Computed values

ordered Sn0.25Si0.75 (P-3m1) by r2SCAN -> volume 23.5 Å³/atom
Ti4Mn5Al (P4/mmm) by r2SCAN -> density of states at the Fermi level 0.80 per eV per atom
MnNiRuSn (F-43m) by r2SCAN -> plasma energy 4.68 eV, Fermi velocity vF (rms) 6.69 ×10⁵ m/s, ρλ 15.9 ×10⁻¹⁶ Ω m², current spin polarisation P 94 %
TiCu2Al (Fm-3m), Zn substituting for Al, 1 in 8 by r2SCAN+SOC -> substitution energy E_sub 0.44 eV
SrTaF7 (P21/m) by r2SCAN -> hole polaron coupling constant α 12, electron Fröhlich coupling constant 18
Fr3MnH5 (I4/mcm) by r2SCAN+rVV10 -> hull distance 0.0 meV per atom, density ρ 5.50 g cm⁻³, ΔHf (incl. SOC) -0.236 eV atom⁻¹
CrPt6Ga (P4/mmm), neutral missing Pt atom (next to 4 Cr and 8 Pt), 32-atom simulation cell, with respect to the elemental phases by PET-OMat-S (machine-learned potential) -> formation enthalpy 1.54 eV
ZnIn4Ga5 (C2) by r2SCAN -> elastic stiffness constant C46 3.0 GPa
ZrNbAs (I4/mmm), +1.6% biaxial (001) strain at constant perpendicular cell length by AM05 -> electronic DOS in a window of about ±0.2 eV centered on the Fermi energy 0.548 states/eV per atom
tellurium (Pm-3m), pressurized to 3 GPa by PBEsol -> volume 29.9 Å³/atom [lab value: Te (P3221) at ambient pressure: volume 33.77 Å³/atom (diffraction)]
CoMn2WO6 (P-1) by r2SCAN+U -> K0 139 GPa
YPt (P63/mmc) by r2SCAN -> lowest Γ-point phonon frequency excluding acoustic modes (imaginary reported as negative) 104.2 1/cm
W2TaSi2C5 (P3m1) by BLYP -> electronic DOS in a window of about ±0.2 eV centered on the Fermi energy 0.318 states/eV per atom
La4Au3Ga (Pmm2) by r2SCAN -> unscreened Drude plasma frequency ħω_p 3.17 eV, smallest eigenvalue of the unscreened plasma frequency tensor 2.19 eV, energy of the lowest-lying plasmon 12.02 eV, plasmonic quality factor −ε1/ε2 at 633 nm 0.44, solar absorptance at zero transmittance 39 %, T_lum (film thickness 10 nm) 34 %
NdRh3Si2 (Imma) by r2SCAN -> ε2^inter(3 eV) 11, ε2^inter(5 eV) 8.6
Mg4Rh5Sn (P4/mmm) by r2SCAN -> computed SOC-corrected band gap 0.00 eV
Ba2GaSbO (P21/m), at 300 K by r2SCAN+rVV10 -> lattice thermal conductivity (kL) 2.5 W m⁻¹ K⁻¹, monoisotopic lattice thermal conductivity 2.5 W m⁻¹ K⁻¹, lattice thermal conductivity at a grain size of 100 nm 1.7 W m⁻¹ K⁻¹, lattice contribution to the thermal diffusivity 1.9 mm²/s, constant-volume heat capacity 1.31 MJ/(m³ K), heat-capacity-weighted anharmonic linewidth (% of frequency) 1.5
zinc selenide, interstitial H diffusion, singly negative by r2SCAN -> Em (3D) 1.11 eV
Mn3Fe3Co2Ni2 (P4mm) by PBEsol (remark: doubtful) -> volume 10.4 Å³/atom
samarium phosphate (P21/c) by r2SCAN (remark: 4f levels left out) -> hull distance 0.0 meV per atom, density ρ 5.72 g cm⁻³
ordered ScSe0.5S0.5 (P63/mmc) by r2SCAN -> K0 99 GPa
CaNi6In6 (Immm) by r2SCAN -> K0 113 GPa
La2AuGa4Al3 (P-4m2) by r2SCAN -> volume 20.5 Å³/atom
SrCu2SiSSe3 (P1) by PBEsol (remark: doubtful) -> direction-averaged optical dielectric constant 7.873, mean long-wavelength refractive index 2.806